Simulation summary

## IrMoSi (P-62m, #189)
PBEsol+DMFT results
electronic heat capacity coefficient: 7.839 mJ/(mol K²)

## NbS2 (P42/mnm)
PBEsol+DMFT results
electronic heat capacity coefficient: 4.776 mJ/(mol K²)
experimental value: NbS2 (2H, P63/mmc): Sommerfeld coefficient = 18 mJ/(mol K²) (approximate value)

## B2CRh2Y (I4/mmm, #139)
PBEsol+DMFT results
electronic heat capacity coefficient: 4.638 mJ/(mol K²)

## CrRu5Al4 (P4/mmm)
PBEsol+DMFT results
electronic heat capacity coefficient: 31.11 mJ/(mol K²)

## PdTe (Fm-3m)
PBEsol+DMFT results
electronic heat capacity coefficient: 3.000 mJ/(mol K²)
experimental value: PdTe (P63/mmc): Sommerfeld coefficient = 6.3 mJ/(mol K²) (below 10 K, from the heat capacity, on a polycrystal)

## Al5MnRu2 (I4/mmm, #139)
PBEsol+DMFT results
electronic heat capacity coefficient: 51.496 mJ/(mol K²)

## TaNbCN (R3m)
PBEsol+DMFT results
electronic heat capacity coefficient: 2.756 mJ/(mol K²)

## CoSSeTi3Zr3 (P-6, #174)
PBEsol+DMFT results
electronic heat capacity coefficient: 16.254 mJ/(mol K²)

## Al5NbNi2 (I4/mmm, #139)
PBEsol+DMFT results
electronic heat capacity coefficient: 5.136 mJ/(mol K²)

## CoCuTi2(110) (P4mm, #99), film thickness 6.4 Å
PBEsol+DMFT results
electronic heat capacity coefficient: 15.204 mJ/(mol K²)

## Cr2NbWN4 (P3m1)
PBEsol+DMFT results
electronic heat capacity coefficient: 9.832 mJ/(mol K²)

## Al2CLa2Ru2 (C2/m, #12)
PBEsol+DMFT results
electronic heat capacity coefficient: 9.331 mJ/(mol K²)

## GeV6W (Pm-3, #200)
PBEsol+DMFT results
electronic heat capacity coefficient: 16.752 mJ/(mol K²)

## NiCu5Al4 (P3m1)
PBEsol+DMFT results
electronic heat capacity coefficient: 14.18 mJ/(mol K²)

## Mn3Nb2Ti (P4/mmm, #123)
PBEsol+DMFT results
electronic heat capacity coefficient: 20.538 mJ/(mol K²)

## Co2CuSn2 (Pmma, #51)
PBEsol+DMFT results
electronic heat capacity coefficient: 13.785 mJ/(mol K²)